{"formula": "ScCoAl4", "sg": "Pmma", "xc": "r2SCAN", "imaginary dielectric function ε2 (interband only) at 3 eV": 20, "imaginary dielectric function ε2 (interband only) at 5 eV": 9.4}
{"formula": "MgO", "sg": "Fm-3m", "case": "C on O's site", "xc": "HSE06", "full width at half maximum of the emission band at room temperature for hole capture at charge -1 [eV]": 0.73}
{"formula": "amorphous Ge₅Te₄₇Se₄₈ (at.%)", "xc": "r2SCAN+rVV10", "remark": "a learned potential made the glass", "specific heat capacity in the harmonic approximation at 100 K [J g⁻¹ K⁻¹]": 0.193, "specific heat capacity in the harmonic approximation at 150 K [J g⁻¹ K⁻¹]": 0.218, "specific heat capacity in the harmonic approximation at 200 K [J g⁻¹ K⁻¹]": 0.229, "specific heat capacity in the harmonic approximation at 250 K [J g⁻¹ K⁻¹]": 0.234, "specific heat capacity in the harmonic approximation at room temperature [J g⁻¹ K⁻¹]": 0.238, "specific heat capacity in the harmonic approximation at 400 K [J g⁻¹ K⁻¹]": 0.241}
{"formula": "V₄NiGa", "sg": "#65", "xc": "r2SCAN+rVV10", "electronic DOS in a window of about ±0.2 eV centered on the Fermi energy [states/eV per atom]": 0.665}
{"formula": "Zn0.375Cd0.625S0.5625Se0.4375/AlAs on GaAs(110)", "xc": "HSE06 + SOC", "remark": "this method failed a lab check: barrier for electrons", "CBO (AlAs relative to Zn₀.₃₇₅Cd₀.₆₂₅S₀.₅₆₂₅Se₀.₄₃₇₅) [eV]": 0.669}
{"formula": "SrLaPdPt", "sg": "Amm2", "xc": "r2SCAN", "wavelength at the reflectance minimum [nm]": 570, "reflectivity at the dip wavelength [%]": 41}
{"formula": "Sn2O4Se", "sg": "P2", "xc": "r2SCAN+rVV10", "volume [A^3/atom]": 15.3}
{"formula": "Sc3RhC4", "sg": "C2/m", "xc": "r2SCAN", "volume [A^3/atom]": 11.6, "lab value": "volume = 11.55 Å³/atom (diffraction)"}
{"formula": "cubic Al(100) grown on orthorhombic FeAl₃Si₂(001)", "xc": "r2SCAN+rVV10", "work of separation [J m-2]": 2.09, "shortest interatomic distance across the interface [Å]": 2.44, "contact potential difference [eV]": -0.316}
{"formula": "Zn₂PbO₄", "sg": "#65", "xc": "PBEsol", "lowest optical phonon frequency at Γ (imaginary shown as negative) [cm⁻¹]": 67.09}
{"formula": "Ca₂NiN₂", "sg": "#12", "case": "-1% strain applied along the [010] axis", "xc": "HSE06", "volume [A^3/atom]": 15.3, "lab value": "unstrained Ca2NiN2 (I4/mmm): volume = 15.56 Å³/atom (297 K, diffraction)"}
{"formula": "α-quartz SiO₂", "sg": "#154", "case": "complex of silicon-site arsenic and silicon-site magnesium", "xc": "r2SCAN", "remark": "the host may rearrange around As_Si–Mg_Si(+1); the host may rearrange around Mg_Si(0)", "binding energy for As(Si)⁺ + Mg(Si)⁰ -> (As(Si)-Mg(Si))⁺ (positive if bound) [eV]": 0.91}
{"formula": "baddeleyite (ZrO₂)", "case": "zirconium-site magnesium, Δμ at the growth limit of lowest defect ΔHf", "xc": "r2SCAN with HSE06 band edges", "remark": "further charges may be stable", "formation energy in the 0 charge state with the Fermi level at the valence band maximum [eV]": 3.20, "formation energy in the -2 charge state with the Fermi level at the valence band maximum [eV]": 5.71}
{"formula": "HfZrPdCu", "sg": "#38", "xc": "r2SCAN", "density of electronic states at εF [per eV per atom]": 0.70}
{"formula": "Y₂TaIr₃", "sg": "#194", "xc": "r2SCAN", "closest Ta–Ir contact distance [Å]": 2.66, "closest Y–Ir contact distance [Å]": 3.01}
{"formula": "BaGeSi₃O₉", "sg": "#188", "xc": "r2SCAN shifted to the HSE06 gap", "static index of refraction (electronic only)": 1.64, "high-frequency dielectric constant": 2.70, "real part of the complex refractive index at 589 nm": 1.66, "Δn (long-wavelength limit)": 0.014, "birefringence value (Δn) at λ = 589 nm": 0.015, "Abbe value": 76}
{"formula": "Ti3Sn2S3Se7", "sg": "P3m1", "xc": "r2SCAN+rVV10", "remark": "doubtful: the gap is so narrow that the bands may be inverted", "CBM effective mass [mₑ]": 0.85}
{"formula": "Y5ZnSe4", "sg": "I4/m", "xc": "r2SCAN", "mean Bader charge on yttrium atoms [e]": 1.69, "mean Bader charge on zinc atoms [e]": -2.12, "mean Bader charge on selenium atoms [e]": -1.58}
{"formula": "amorphous Ge₁₃Si₁₈Te₂₂Se₄₇ (at.%)", "xc": "r2SCAN with HSE06's shift", "remark": "a learned potential made the glass; this method failed a lab check: Tauc gap, between like materials", "calculated E_Tauc [eV]": 1.145}
{"formula": "SrPd₂S₃", "sg": "#92", "xc": "r2SCAN", "CBM effective mass [mₑ]": 0.85}
{"formula": "Fm-3m CeO2(111) on P-6c2 BaTiSi3O9(0001)", "xc": "r2SCAN+rVV10 with HSE06 band edges", "VBO (CeO₂ relative to BaTiSi₃O₉) [eV]": 0.258, "CBO (CeO₂ relative to BaTiSi₃O₉) [eV]": -1.33}
{"formula": "Zr₃Al", "sg": "#221", "xc": "r2SCAN", "ΔSC [meV]": 0.10, "London penetration length [nm]": 63, "superconducting coherence length [nm]": 580, "phonon-enhanced Sommerfeld coefficient [mJ/(K² mol of formula units)]": 9.1, "D(EF) including both spins [per eV per atom]": 0.67, "plasma frequency [eV]": 3.7}
{"formula": "Ba₂MgB₆O₁₂", "sg": "#148", "xc": "r2SCAN + SOC", "VB spin splitting [meV]": 0.00, "valence-band spin-splitting coefficient α [eV Å]": 0.00, "SOC-induced conduction-band spin splitting [meV]": 0.00, "coefficient α of the linear-in-k spin splitting in the conduction band [eV Å]": 0.00}
{"formula": "HfFe₂B₂", "sg": "#139", "case": "+1.5% (001) biaxial strain", "xc": "LDA", "magnetic moment per atom [μB/atom]": 0.00}